Computed values

Gd0.875Ca0.125TiO3 (space group Pnma), random alloy
functional: r2SCAN+U
mixing energy per atom (ΔE_mix): 1.2 meV atom⁻¹
alloy interaction parameter: 0.055 eV per shared site
net spin moment m_s: 1.05 Bohr magnetons per atom
D_calc: 6.72 g/cm3
relative volume deviation from Vegard's law: 0.1 %

Sc3BiN (space group No. 221)
functional: r²SCAN
E_form: -1.1 eV per atom

PbS2 (space group No. 140), negative charge carriers (e⁻)
functional: HSE06 + spin-orbit coupling
maximum power factor divided by relaxation time at 300 K: 6.9 ×10¹⁰ W/(m K² s)
maximum power factor divided by relaxation time at 600 K: 18 ×10¹⁰ W/(m K² s)
maximum power factor divided by relaxation time at 900 K: 31 ×10¹⁰ W/(m K² s)

kurgantaite SrCaB5O9Cl·H2O
functional: r²SCAN
C11: 201 GPa
C12: 58.2 GPa
C13: 47.1 GPa
C22: 154 GPa
C23: 41.7 GPa
C33: 146 GPa

TbMoO4F (space group P21/c), at 300 K
functional: r²SCAN
phonon frequency below which 50% of the heat is carried: 44 cm⁻¹
phonon frequency below which 90% of the heat is carried: 214 cm⁻¹

Au3Ge (space group I4/mmm)
functional: r²SCAN
nearest-neighbour spacing d(Au–Au): 2.91 Å
closest Au–Ge contact distance: 2.91 Å

PdAu6Ga (space group I4/mmm)
functional: r²SCAN
average volume per atom: 17 Å³ per atom

ordered Fe2Ge0.5Si0.5 (space group No. 129)
functional: r²SCAN
remark: the magnetic order is undecided
highest magnetic moment on any atom: 2.75 μ_B
saturation magnetization: 1.51 T
magnitude of the spin polarization at the Fermi level: 46 %
FM stabilisation energy against the most favourable competing order: 0.0 meV per magnetic atom

ZrSnPo (space group No. 129)
functional: r2SCAN+rVV10
EFG tensor eigenvalue V_zz for Zr: -5.18 ×10²¹ V/m²
asymmetry parameter of the electric field gradient at Zr: 0.00
absolute value of eQV_zz/h at the zirconium nucleus: 22.0 MHz
highest nuclear quadrupole resonance frequency of zirconium: 6.61 MHz
EFG tensor eigenvalue V_zz for Sn: -19.8 ×10²¹ V/m²
asymmetry parameter of the electric field gradient at Sn: 0.00

P6/mmm YbSi2(10-11) on P-4m2 Ga2AsP(100) [zincblende (110)]
functional: r2SCAN+rVV10
remark: this method failed a lab check: work of separation
work of separation W_sep: 1.30 J m-2

BaPdSe2 (space group Cmcm)
functional: r2SCAN+rVV10
√⟨u_a²⟩ of Se at 298 K: 0.102 Å
root-mean-square displacement of selenium atoms along b at 298 K: 0.114 Å
square root of the c-axis mean-square displacement (MSD) of Se at 298 K: 0.120 Å

Ba2WO3F4 (space group No. 9)
functional: r²SCAN
static dielectric constant ε_0: 14

Er3Ru4Si12 (space group No. 64)
functional: r²SCAN
ρ × λ (worst axis): 50.4 ×10⁻¹⁶ Ω m²

La2PdAgO6 (space group No. 148)
functional: GGA-PBEsol
average volume per atom: 13 Å³ per atom

PdAlTe2 (space group No. 160)
functional: r2SCAN+rVV10
Fermi-level density of states: 0.41 per eV per atom

Mg3Sn5 (space group No. 123)
functional: r²SCAN
Re ε_r at 633 nm wavelength: -32
imaginary part of the relative permittivity at 633 nm: 21

BaCaPd (space group No. 11)
functional: GGA-PBEsol
lowest zone-center optical phonon frequency (negative if imaginary): 59.53 cm⁻¹

SiO2-TiO2-ZnO glass (19 mol% TiO2 and 6 mol% ZnO, balance SiO2)
functional: r2SCAN+rVV10
remark: a learned potential made the glass
material density: 2.577 g/cm3
tensile modulus: 66.833 GPa
average cation CN: 4.123
mean bond distance: 1.688 Å
formation energy E_f: -2.955 eV per atom

CsPdO6Cl (space group P312)
functional: HSE
calculated band gap: 3.1 eV

Sr2SBr2 (space group No. 166)
functional: r2SCAN+rVV10
D_calc: 3.76 g/cm3
energy above the convex hull of competing phases: 51 meV atom⁻¹
cohesive energy of the solid: 4.38 eV per atom

Pt5As (space group No. 12)
functional: r²SCAN
platinum 5d density of states at the Fermi energy per eV per platinum atom: 0.66
arsenic 4s density of states at the Fermi energy per eV per arsenic atom: 0.13
arsenic 4p density of states at the Fermi energy per eV per arsenic atom: 0.23

CoPd3 (space group I4/mmm)
functional: r2SCAN + spin-orbit coupling
magnetic polarization J (spin only): 0.61 T
measured: CoPd3 (alloy, Fm-3m): saturation moment per atom = 0.85 μB (magnetic induction)

P21/c La2Si2O7(011) on R3m BaTiO3(11-20)
functional: r2SCAN+rVV10
work of separation W_sep: 1.12 J m-2
shortest interatomic distance across the interface: 2.12 Å
interface dipole (ID): -0.73 eV

Sc6Mn5Al7 (space group No. 193)
functional: r²SCAN
nearest-neighbour spacing d(Mn–Mn): 2.60 Å
closest Mn–Al contact distance: 2.62 Å
closest Sc–Al contact distance: 3.05 Å